Computed values

Calculations on Al2Au4La3 [C2/m] with DFT (r2SCAN) yield a mean La Bader volume of 22.3 Å3, a mean Au Bader volume of 30.9 Å3 and a mean Al Bader volume of 11.8 Å3. Calculations on Li substituting for Sr in Bi2Sr2O2Se3 [C2/m] with r2SCAN with HSE06 band edges yield a transition level ε(0/−1) measured from the VBM of 0.01 eV and a transition level ε(0/−1) measured down from the CBM of 1.68 eV. Calculations on C8H16Cl2CuHg2N8 [P-1] with r2SCAN+rVV10 yield an electron band mass of 30.00 m0. Calculations on Fe8Ba8O21 [P1] with r2SCAN+U yield an elastic tensor component C24 of 16.9 GPa, an elastic tensor component C25 of -0.3 GPa, an elastic tensor component C26 of 5.5 GPa, an elastic tensor component C34 of 2.3 GPa, an elastic tensor component C35 of -5.4 GPa and an elastic tensor component C36 of -2.6 GPa. With DFT (r2SCAN), we obtain for Pd5Zr [Cmmm] a ⟨ε_2^inter⟩ (800–2500 nm) of 33. Calculations on Bi2AgF12 (001) [P-1] (F-terminated, with F and BiF beneath) with r2SCAN+rVV10 yield a cleavage energy of 20.3 meV Å⁻² and an azimuthally averaged tensile surface stress of 0.0 N/m. Calculations on AgCu3 [P-1] with DFT (r2SCAN) yield an elastic tensor component C24 of -8.8 GPa, an elastic tensor component C25 of -9.4 GPa, an elastic tensor component C26 of -6.4 GPa, an elastic tensor component C34 of -0.9 GPa, an elastic tensor component C35 of 20.6 GPa and an elastic tensor component C36 of -11.1 GPa. Calculations on P21/m HfS3(001) on Fm-3m RbBr(100) with r2SCAN+rVV10 yield a W_sep of 0.24 J m⁻², a shortest film–substrate distance of 3.68 Å and a potential step due to the interface dipole of 0.10 eV. Calculations on Ge on the S site in Ag2GeS3 [Cmc21] (on the 4a site, fractional coordinates 0, 0.36, 0.83) with r2SCAN with HSE06 band edges yield an unpaired-spin count for q = 0 of 0.00 and an unpaired-spin count for q = -1 of 1. Calculations on AlMoP [I4mm] with DFT (r2SCAN) yield an unscreened Drude plasma energy of 1.82 eV, an unscreened plasma energy (minimum over polarisation directions) of 1.27 eV, a total solar absorptance of an opaque surface of 51 %, a visible light transmittance of a 10 nm film of 15 %, a spectral width of the hyperbolic regime of 0.00 eV and a ⟨ε_2^inter⟩ (800–2500 nm) of 5.5. Calculations on SrN2 [C2/c] with HSEsol yield a lowest zone-centre optic mode frequency (negative when imaginary) of 117.8 cm⁻¹. Calculations on Pd2B [Pnnm] with DFT (r2SCAN) yield a V/N of 12.7 A^3/atom. Experimentally, it has a volume of 12.47 Å³/atom (diffraction).